Compound & Symmetry & Theory & Calculated width of the largest electronic gap close to E_F [eV] & Calculated energy gap between occupied and unoccupied states [eV] & experimental value \\
\hline
alpha-Si3N4 & P31c & LAK & 5.754 & 5.754 & optical gap 5.6 eV (powder, diffuse reflectance edge) \\